Computed values

crystal, space group, case, experimental value, functional, result
FeCo₂, "I4/mcm, No. 140", -, -, PBEsol+DMFT, Sommerfeld constant 72.51 mJ/(mol K²)
CoNbB₂, "Pnma, No. 62", -, -, DFT-r2SCAN, heat capacity at constant volume (50 K) 6.0 J/(mol K); heat capacity at constant volume (100 K) 25.2 J/(mol K); heat capacity at constant volume (200 K) 54.4 J/(mol K); heat capacity at constant volume (298 K) 71.6 J/(mol K); heat capacity at constant volume (600 K) 90.8 J/(mol K); heat capacity at constant volume (1000 K) 96.4 J/(mol K)
Mn₂₄Ba₁₁GeSb₂₄, "Imm2, No. 44", element: Ge, -, "a learned potential, harmonic, at constant volume, without any electrons' part, on a structure that the potential relaxed and DFT didn't", harmonic heat capacity at 298 K by a learned potential 1452 J/(mol K)
Ni₃Ga₇ intermetallic, -, -, -, DFT-r2SCAN, relative formation volume -11.95 %; heat of formation (ΔH_form) -296.2 kJ/mol; energy above competing phases 12.9 kJ/mol; E 182.100 GPa; B 118.7 GPa; shear modulus 73.2 GPa
Ba4Os6O19, I23, -, -, "a learned potential, quasi-harmonic to first order, at constant pressure, without any electrons' part, on a structure that the potential relaxed and DFT didn't", MLIP-predicted specific heat at constant pressure at 300 K 560 J/(mol K)
GaPtLaN, "P4/nmm, No. 129", -, -, DFT-r2SCAN, energy above hull (E_hull) 10 meV per atom; cohesive energy per atom 5.46 eV per atom; DOS(EF) 0.29 per eV per atom; bare Sommerfeld coefficient 2.76 mJ/(mol K²); calculated density 9.82 g/cm3; formation enthalpy with spin-orbit coupling -1.137 eV per atom
ZnCo₂Zr₂, "C2/m, No. 12", -, -, PBEsol+DMFT, Sommerfeld constant 12.830 mJ/(mol K²)
Ru₂BaAsP, "I4mm, No. 107", -, -, PBEsol+DMFT, Sommerfeld constant 4.625 mJ/(mol K²)
NiHf₃Ge₂, "Pnma, No. 62", "(001) surface plane, 10.2 Å thick film", -, PBEsol+DMFT, Sommerfeld constant 10.218 mJ/(mol K²)
CdI2-type palladium ditelluride (PdTe2), -, -, "Sommerfeld coefficient = 6 mJ/(mol K²) (from 0.4 to 3 K, from the normal state's heat capacity, on a single crystal)", PBEsol+DMFT, Sommerfeld constant 3.525 mJ/(mol K²)
ZnCu₂CaBa₂O₆, "P4/mmm, No. 123", -, -, DFT-r2SCAN, heat capacity at constant volume (50 K) 60 J/(mol K); heat capacity at constant volume (100 K) 139 J/(mol K); heat capacity at constant volume (200 K) 220 J/(mol K); heat capacity at constant volume (298 K) 254 J/(mol K); heat capacity at constant volume (600 K) 286 J/(mol K); heat capacity at constant volume (1000 K) 294 J/(mol K)
Bi₂AuBa₇O₂, "I4/mmm, No. 139", -, -, r2SCAN+rVV10, energy above hull (E_hull) 48 meV per atom; cohesive energy per atom 4.08 eV per atom; DOS(EF) 0.05 per eV per atom; bare Sommerfeld coefficient 1.6 mJ/(mol K²); calculated density 6.52 g/cm3